[r2SCAN meta-GGA] KNaNb2O6 (Pm), (001) in-plane biaxial strain of -2.25%, no out-of-plane cell relaxation: frequency of the lowest Γ-point optical mode (negative values denote imaginary frequencies) = 99.39 cm⁻¹, orientationally averaged electronic relative permittivity εr,∞ = 4.883, mean long-wavelength refractive index = 2.210 [experiment: Na0.5K0.5NbO3 (alloy, Amm2): refractive index = 2.247 (film, at 670 nm, in the basal plane, 298 K, waveguide refractometry); unstrained KNaNb2O6 (alloy, Amm2): electronic permittivity = 4.8 (99% dense, 295 K, oscillator fit to infrared reflectivity and THz spectra)]